{"compound": "Ce2CmN3", "space_group": "#71", "method": "r2SCAN meta-GGA", "formation energy per atom [eV atom⁻¹]": -1.65}
{"compound": "ZnGa3ON3", "space_group": "#1", "method": "r2SCAN meta-GGA", "average Bader charge of Zn [e]": 1.16, "average Bader charge of Ga [e]": 1.68, "average Bader charge of O [e]": -1.32, "average Bader charge of N [e]": -1.63}
{"compound": "P4/mmm FePd(101) on P42/mnm GeO2(101)", "method": "r2SCAN+rVV10", "remark": "this method failed a lab check: work of separation", "W_sep [J/m²]": 2.22}
{"compound": "K2PbSTe", "space_group": "P21/m", "system": "+2.4% shear strain between [100] and [010]", "method": "r2SCAN meta-GGA", "mean distance to the closest neighbouring atom [Å]": 2.894, "minimum first-shell distance around Pb [Å]": 2.564, "longest Pb–X distance (X = first-shell neighbor) [Å]": 2.564}
{"compound": "CuSbSiTe4", "space_group": "#82", "method": "r2SCAN meta-GGA", "lowest optical-branch frequency at the BZ center (negative for an imaginary mode) [1/cm]": 37.91}
{"compound": "Y2PtIn3", "space_group": "#25", "method": "r2SCAN meta-GGA", "mean Bader atomic volume of yttrium [Å3]": 16.9, "mean Bader atomic volume of platinum [Å3]": 28.3, "mean Bader atomic volume of indium [Å3]": 27.2}
{"compound": "(100)-oriented Dy11Ni4In9 surface", "space_group": "#65", "system": "no spin", "method": "r2SCAN meta-GGA", "surface energy [J/m²]": 1.25}
{"compound": "ZnGa2TeO6", "space_group": "#15", "method": "r2SCAN meta-GGA", "energy separation between the two highest valence bands [eV]": 0.00}
{"compound": "a-W62Si38", "method": "r2SCAN meta-GGA", "remark": "a learned potential made the glass; this method failed its lab check", "total thermal conductivity κ_tot at 100 K [W m⁻¹ K⁻¹]": 1.64, "total thermal conductivity κ_tot at 150 K [W m⁻¹ K⁻¹]": 2.33, "total thermal conductivity κ_tot at 200 K [W m⁻¹ K⁻¹]": 3.00, "total thermal conductivity κ_tot at 250 K [W m⁻¹ K⁻¹]": 3.67, "total thermal conductivity κ_tot at 400 K [W m⁻¹ K⁻¹]": 5.70, "total thermal conductivity κ_tot at 500 K [W m⁻¹ K⁻¹]": 7.07}
{"compound": "BaMg(SO4)2", "space_group": "#148", "method": "r2SCAN meta-GGA", "electron mass m* in the basal (ab) plane [m_0]": 0.50, "electron mass parallel to the c-axis [m_0]": 0.53}
{"compound": "Mn3Fe", "space_group": "P1", "method": "r2SCAN meta-GGA", "remark": "the magnetic order is undecided", "net magnetic moment μ [Bohr magnetons per atom]": 0.18}
{"compound": "PtNiGe2", "space_group": "#11", "method": "DFT (PBEsol)", "formation energy per atom [eV atom⁻¹]": -0.45}
{"compound": "alpha-cristobalite silica", "space_group": "#92", "measured": "volume 14.35 Å³/atom (diffraction)", "method": "DFT (PBEsol)", "mean atomic volume [Å³ per atom]": 14.8}
{"compound": "KFe2S3", "space_group": "#63", "system": "at 300 K", "method": "r2SCAN meta-GGA", "cubic anharmonicity of the forces at classical thermal amplitudes as a percentage of the harmonic term": 21, "percentage of the inverse lifetime of heat-carrying phonons due to four-phonon collisions": 33, "coherence contribution to lattice thermal conductivity in percent": 12}
{"compound": "CdHfGeO5", "space_group": "#15", "method": "r2SCAN + spin-orbit coupling", "SOC-induced valence-band spin splitting [meV]": 0.00, "valence-band linear Rashba/Dresselhaus spin-splitting coefficient [eV Å]": 0.00, "spin splitting of the conduction band [meV]": 0.00, "spin-splitting coefficient αCB [eV Å]": 0.00}
{"compound": "tetraindium triselenide", "space_group": "#58", "method": "BLYP", "remark": "it relaxed far from the starting structure", "formation energy per atom [eV atom⁻¹]": -0.50}
{"compound": "cubic MgAu(110) deposited on cubic yttrium oxide (110)", "method": "r2SCAN+rVV10 with HSE06 band edges", "remark": "this method failed a lab check: a barrier's change between two metals on one substrate", "electron Schottky barrier [eV]": 1.82, "hole Schottky barrier [eV]": 3.86}
{"compound": "melt-quenched amorphous P14Te39Se47", "method": "r2SCAN+rVV10", "remark": "a learned potential made the glass", "vibrational specific heat (harmonic, T = 100 K) [J/(g K)]": 0.201, "vibrational specific heat (harmonic, T = 150 K) [J/(g K)]": 0.230, "vibrational specific heat (harmonic, T = 200 K) [J/(g K)]": 0.246, "vibrational specific heat (harmonic, T = 250 K) [J/(g K)]": 0.254, "vibrational specific heat (harmonic, T = 300 K) [J/(g K)]": 0.260, "vibrational specific heat (harmonic, T = 400 K) [J/(g K)]": 0.265}
{"compound": "Cs6CaS4", "space_group": "#186", "method": "r2SCAN + spin-orbit coupling", "SOC-induced valence-band spin splitting [meV]": 0.00, "spin splitting of the conduction band [meV]": 0.00}
{"compound": "Mn4SiBi2", "space_group": "#140", "method": "r2SCAN meta-GGA", "shear modulus of elasticity [GPa]": 28, "Young's modulus (Y) [GPa]": 71}
{"compound": "monoclinic hafnium trisulfide (001) with a tetragonal NbPd3(112) overlayer", "method": "r2SCAN+rVV10", "shortest interatomic distance across the interface [Å]": 2.48, "dipole potential step across the interface [eV]": -0.01}
{"compound": "molybdenum antimonide", "space_group": "#229", "measured": "resistivity 160 μΩ cm (cubic Ir3Ge7-type, 295 K, electrical transport)", "method": "PBEsol + spin-orbit coupling", "room-temperature resistivity [micro-ohm cm]": 250.0}
{"compound": "YCdIO6", "space_group": "#163", "method": "r2SCAN meta-GGA", "calculated minimum direct energy gap [eV]": 2.42, "calculated band gap including spin-orbit coupling [eV]": 2.29}
{"compound": "indium phosphide", "system": "defect pair of an oxygen dopant on a phosphorus site and a phosphorus vacancy", "method": "r2SCAN meta-GGA", "remark": "the host may rearrange around O_P–v_P(0)", "metastable (+/0) CTL above the VBM [eV]": 0.44}
{"compound": "CaSc3Rh4", "space_group": "#166", "method": "r2SCAN meta-GGA", "orbital-resolved DOS at EF for Ca 3d (eV⁻¹ per Ca atom)": 0.19, "orbital-resolved DOS at EF for Sc 3d (eV⁻¹ per Sc atom)": 0.31, "orbital-resolved DOS at EF for Rh 4d (eV⁻¹ per Rh atom)": 0.15}
{"compound": "AgInGeSe4", "space_group": "#82", "method": "r2SCAN+rVV10", "maximum phonon frequency [1/cm]": 290, "highest zone-centre LO frequency [1/cm]": 289, "centroid of the phonon DOS [1/cm]": 141, "Debye temperature from the mean phonon frequency [K]": 270, "largest frequency gap in the phonon band structure [1/cm]": 44, "zero-point vibrational energy (ZPVE) [meV per atom]": 26.2}
{"compound": "Ti5CSb3", "space_group": "#193", "method": "r2SCAN meta-GGA", "elastic modulus c11 [GPa]": 212, "elastic modulus c12 [GPa]": 82.3, "elastic modulus c13 [GPa]": 65.1, "elastic modulus c33 [GPa]": 202, "elastic modulus c44 [GPa]": 58.7}
{"compound": "InGaSn3", "space_group": "#11", "method": "r2SCAN meta-GGA", "mean atomic volume [Å³ per atom]": 26.8}
{"compound": "CsUAgSe3", "space_group": "Cmcm", "method": "DFT-LDA", "DOS within ~0.4 eV of EF [states/eV per atom]": 1.123, "DOS spin polarization near EF [%]": 98.65, "largest on-site spin moment [μ_B]": 1.912}
{"compound": "LaSn", "space_group": "#63", "method": "r2SCAN meta-GGA", "a-axis plasma energy [eV]": 1.5, "b-axis plasma energy [eV]": 2.4, "c-axis plasma frequency [eV]": 4.1}
{"compound": "Ba6Sc2Al4O15", "space_group": "P2/c", "system": "Si on Al's site, site 4g at 0.22 0.26 0.77, in the growth that favours it most", "method": "r2SCAN with HSE06 band edges", "formation energy E_f of the defect with charge +1 for a Fermi level at the top of the valence band [eV]": -3.42}
{"compound": "Rb4IBr3", "space_group": "I4/mmm", "method": "r2SCAN+rVV10", "shortest Rb–Br bond length [Å]": 3.36, "shortest Rb–I bond length [Å]": 3.49}